Computed values

IrGa2 (Cmcm)
functional: r2SCAN meta-GGA
electronic density of states at the Fermi level N(EF): 0.17 per eV per atom

TlLi₂CsSiO₄ (Ima2)
functional: r2SCAN+rVV10
crystal density: 5.65 g/cm3
energy relative to competing phases: 55 meV per atom
atomization energy per atom: 4.71 eV per atom

Ag₂Mg₂Y (P3̄m1)
functional: r2SCAN meta-GGA
reflectance at 450 nm: 52 %
reflectance at 550 nm: 56 %
reflectance at 633 nm: 58 %
reflectance at 650 nm: 58 %

ZnNi₂RuSc₄ (R3̄m)
functional: SevenNet-0 (machine-learned potential)
cell volume per atom: 16.9 Å3/atom

RhGe4 (P3121)
functional: r2SCAN meta-GGA
phonon cutoff energy: 31 meV

Mg₅S₃SeTe (R3m)
functional: r2SCAN meta-GGA
frequency of the lowest Γ-point optical mode (negative values denote imaginary frequencies): 33.25 cm⁻¹

BaRuZn2Ge (P4/mmm)
functional: r2SCAN meta-GGA
shear modulus G: 37.6 GPa
Young's modulus (Y): 97.3 GPa
Poisson's ratio ν: 0.29
crystal density: 6.46 g/cm3
bulk modulus: 77.8 GPa
AU: 4.6

IrMgP (P2₁/c)
functional: r2SCAN meta-GGA
elastic stiffness C11: 204 GPa
elastic stiffness C12: 67.7 GPa
elastic stiffness C13: 89.7 GPa
elastic stiffness C22: 172 GPa
elastic stiffness C23: 101 GPa
elastic stiffness C33: 201 GPa

FeCaSrBaO₅ (Imm2), under 8 GPa
functional: r2SCAN meta-GGA
remark: doubtful: the cell isn't fully relaxed
D(E) averaged from about 0.2 eV below to about 0.2 eV above EF: 0.344 states/eV per atom
spin polarization P close to the Fermi level: 65.00 %
largest local magnetic moment (spin contribution): 3.283 Bohr magnetons

Sn₃CrV₁₂ (Pmmm)
functional: r2SCAN meta-GGA
electronic density of states at the Fermi level N(EF): 0.84 per eV per atom

IrHgAg₂F₈ (P2/m)
functional: r2SCAN meta-GGA
calculated direct gap Eg^dir: 0.36 eV

amorphous 86.4HfO₂–8Sc₂O₃–5.7Ta₂O₅ (mol%)
functional: r2SCAN with HSE06's shift
remark: a learned potential made the glass
calculated Tauc gap: 5.174 eV
refractive index at 633 nm: 2.105

barium diselenide (I4/mcm), temperature: 600, bands: hse06, carriers: electrons, doping: 19
functional: phonons at Γ and the response to a field (r2SCAN+rVV10)
static dielectric constant used in AMSET: 10.0
effective polar phonon energy: 18 meV

4H-silicon carbide (P6₃mc), substitutional Al impurity at the Si site complexed with interstitial F (Al_Si–Fᵢ)
functional: HSE06 hybrid DFT
complex binding energy ((Al_Si-Fᵢ)× from Al_Si′ + Fᵢ•, > 0 is attractive): 1.25 eV
complex binding energy ((Al_Si-Fᵢ)′′ from Al_Si′ + Fᵢ′, > 0 is attractive): -0.15 eV

BiRbF₄ (Pmmn)
functional: r2SCAN shifted to the HSE06 gap
long-wavelength refractive index: 1.62
ε∞: 2.61
refractive index at 589 nm: 1.64
birefringence Δn at long wavelengths: 0.016
double refraction for 589 nm light: 0.017
Abbe number Vd: 45

Ga₂Sc₆B (Fm3̄m)
functional: r2SCAN meta-GGA
crystal density: 3.83 g/cm3
energy relative to competing phases: 70 meV per atom
atomization energy per atom: 4.45 eV per atom
electronic density of states at the Fermi level N(EF): 0.63 per eV per atom

gallium(II) selenide (Fm3̄m)
functional: DFT-LDA
cell volume per atom: 19.5 Å3/atom
experiment: GaSe (P63/mmc): volume 24.24 Å³/atom (diffraction)

AlPd₂Ca (P6₃/mmc)
functional: r2SCAN meta-GGA
calcium electric field gradient (Vzz): -2.83 ×10²¹ V/m²
ηQ(Ca): 0.00
magnitude of e²qQ/h at the Ca site: 2.79 MHz
highest zero-field quadrupole resonance frequency of the Ca nuclei: 0.598 MHz
palladium electric field gradient (Vzz): 3.11 ×10²¹ V/m²
ηQ(Pd): 0.00

AlLa₃ (Pm3̄m)
functional: r2SCAN meta-GGA
remark: doubtful
mean magnitude of the group velocity on the Fermi surface: 3.299 10⁵ m/s

Mg₄Sr₅ (C2/m)
functional: r2SCAN meta-GGA
average QTAIM charge of Sr: 1.13 e
average QTAIM charge of Mg: -1.41 e

Ca2MgPt4Ge3 (P-4m2)
functional: r2SCAN meta-GGA
width of the energy range where the principal components of Re ε differ in sign: 0.00 eV
average interband contribution to Im(ε) in the 800–2500 nm range: 36

Al₃Co (Pnma)
functional: r2SCAN meta-GGA
Co-3d N(EF) per eV per Co atom: 0.39
Al-3p N(EF) per eV per Al atom: 0.15

Mo₃WSe₂S₆ (P6̄m2)
functional: r2SCAN+rVV10
spontaneous polarization: 0.0 μC/cm2

hexagonal lithium phosphide
functional: r2SCAN meta-GGA
⟨V_Bader⟩(Li): 3.7 Å3
⟨V_Bader⟩(P): 47.3 Å3

PtRu₆Nb₅ (Immm)
functional: r2SCAN meta-GGA
Nb–Ru nearest-neighbor distance: 2.61 Å
Nb–Pt nearest-neighbor distance: 2.81 Å

lithium aluminum oxide (P4₁2₁2)
functional: r2SCANh
a-axis lattice constant: 5.147 Å
cell parameter along the c axis: 6.226 Å
experiment: a = 5.169, c = 6.267 Å (γ)

SmRhH6 (R-3m)
functional: r2SCAN meta-GGA
rhodium electric field gradient (Vzz): -1.08 ×10²¹ V/m²
ηQ(Rh): 0.00
hydrogen electric field gradient (Vzz): 1.06 ×10²¹ V/m²
ηQ(H): 0.33
magnitude of e²qQ/h at the H site: 0.074 MHz
highest zero-field quadrupole resonance frequency of the H nuclei: 0.061 MHz

zirconium diiodide (Pmn2₁), mobile holes (h⁺)
functional: r2SCAN with spin–orbit coupling
remark: The undoped crystal's own electrons and holes change the coefficient by 10 μV/K or more up to 10¹⁸ per cm³ at 300 K, up to 10²⁰ at 600 K and up to 10²⁰ at 900 K, and the second set's often at heavier doping and lower temperature too. Those values, of which some even have their sign reversed, hang on the gap, and on giving electrons and holes the same relaxation time. r2SCAN usually makes a gap too narrow. HSE06 gives these bands a gap of 0.65 eV
S at carrier concentration 1e+18 cm⁻³ and T = 300 K: 430 uV/K
S at carrier concentration 1e+19 cm⁻³ and T = 300 K: 328 uV/K
S at carrier concentration 1e+20 cm⁻³ and T = 300 K: 152 uV/K
S at carrier concentration 1e+21 cm⁻³ and T = 300 K: 42 uV/K

ZnMo₃ (Pm3̄n)
functional: DFT (PBEsol)
B0: 245 GPa

tellurium (R3̄), n-type carriers
functional: HSE06 with spin–orbit coupling
(S²σ/τ)_max at T = 300 K subject to abs(S) ≥ 100 μV/K: 41 ×10¹⁰ W/(m K² s)

BaSi7P10 (P1), +0.8% biaxial strain in the (001) plane
functional: HSE06 hybrid DFT
calculated energy band gap: 1.42 eV

vacancy-ordered double perovskite cesium hexachlorotechnetate, at 300 kelvin
functional: r2SCAN+rVV10
phonon thermal conductivity: 0.93 W/m·K
isotopically pure lattice thermal conductivity: 0.94 W/m·K
phonon thermal conductivity for a grain size of 100 nm: 0.75 W/m·K
lattice thermal diffusivity: 0.70 mm²/s
CV/V: 1.34 MJ/(m³ K)
heat-capacity-weighted phonon–phonon linewidth in per cent of frequency: 4.6